| Crystal | Space group | Case | Functional | Remark | Result | measured |
|---|---|---|---|---|---|---|
| ZrCoAl5 | P4/mmm | - | r²SCAN | - | modulus of rigidity 87 GPa; E 211 GPa | - |
| trigonal Mg₆Ta₂CdC | P3̄m1 | wavelength: 532, thickness: 10 | PBEsol, from the optical spectrum | - | plasma frequency ωp of the free electrons 4.46 eV | - |
| orthorhombic ScNi₂P | Pnma | - | PBE | - | enthalpy of formation -0.91 eV atom⁻¹ | - |
| monoclinic Zn₃Sb₂O₈ | P2₁/c | - | PBE0@PBE | - | calculated band gap 3.51 eV | - |
| LiPN2 | I-42d | +2% uniaxial strain along [100] | AM05 | doubtful | harmonic mean of the directional hole effective masses 1.159 m0 | - |
| hexagonal TaV₂N₃ | P6̄m2 | - | r²SCAN | doubtful | near-Fermi-level density of states (DOS, window half-width ≈ 0.2 eV) 0.089 states/eV per atom | - |
| Au3TaTe4 | P-43m | - | PBEsol | - | high-frequency relative permittivity 10.69; lowest Γ-point optical vibrational wavenumber 36 cm⁻¹; maximum phonon frequency ω_max at Γ (with NAC) 191 cm⁻¹ | - |
| RbLiHg2Br6 | P1 | - | r2SCAN+rVV10 | - | volume per atom 31.0 Å³ per atom | - |
| TaCrGe | P4/nmm | - | r²SCAN | - | theoretical density 11.06 g/cm3; energy of cohesion 5.32 eV atom⁻¹; total density of states (TDOS) at EF 0.50 per eV per atom | - |
| chalcopyrite silver aluminum selenide | - | -1.5% biaxial strain in the (110) plane | PBE+D3(BJ) | - | lowest optical-branch frequency at the BZ center (negative for an imaginary mode) 10.65 cm⁻¹ | - |
| cubic Rb₂ThCl₆ | Fm3̄m | - | r2SCAN+rVV10 | - | theoretical density 3.60 g/cm3; E_compound − E_competing phases 64 meV/atom; energy of cohesion 4.24 eV atom⁻¹ | - |
| triclinic Na₃Th(PO₄)(P₂O₇) | P1̄ | - | r²SCAN | - | ε(0) 11.2 | - |
| CoNiAl2 | C2/m | Zn substituting for Ni, under +0.5% of biaxial strain in the (001) plane, 1 in 8 | PBEsol | doubtful | total magnetization of the cell 1.01 Bohr magnetons | - |
| monoclinic gallium trichloride | C2/m | - | r2SCAN+D4 | - | volume per atom 29.1 Å³ per atom | volume = 29.31 Å³/atom (diffraction) |
| orthorhombic Lu₂Ni₂In | Cmmm | - | r2SCAN+rVV10 | - | enthalpy of formation -0.56 eV atom⁻¹ | - |
| trigonal Hf₂Se₃Te | P3̄m1 | P3m1 order with 12% unlike pairs | PBE+D3(BJ) | - | calculated band gap 0.00 eV | - |
| monoclinic Cd₄TeSe₃ | Cm | - | PBEsol | - | volume per atom 29.7 Å³ per atom | - |
| NaWO2N | I4cm | - | r2SCAN+rVV10 | - | enthalpy of formation -1.73 eV atom⁻¹ | - |
| hexagonal tantalum carbide | P6₃/mmc | - | PBE | - | theoretical density 13.57 g/cm3; E_compound − E_competing phases 348 meV/atom; energy of cohesion 8.24 eV atom⁻¹; total density of states (TDOS) at EF 0.41 per eV per atom | TaC (Fm-3m): density = 14.3 g/cm³ (298 K), cohesive energy = 391 kcal/mol |
| tetragonal InBN₂ | P4̄m2 | - | WC | - | harmonic mean of the directional hole effective masses 0.300 m0 | - |
| LiBaBi | P63/mmc | - | r²SCAN | - | theoretical density 5.81 g/cm3; energy of cohesion 3.00 eV atom⁻¹ | - |
| tetragonal Rb₂AgAuI₆ | I4/mmm | - | r2SCAN+rVV10 | - | volume per atom 39.6 Å³ per atom | - |
| CsCdSb | P213 | - | PBE | - | theoretical density 4.87 g/cm3; E_compound − E_competing phases 40 meV/atom; energy of cohesion 1.75 eV atom⁻¹ | - |
| hexagonal Mg₂AgZn₃ | P6₃/mmc | - | r²SCAN | - | fraction of incident solar radiation absorbed by a flat surface 22 %; quasi-static Q_LSPR (−ε1/ε2) at 250 nm 2.25; reflectance (250 nm) 74 %; T_vis (daylight, 10 nm thick film) 17 % | - |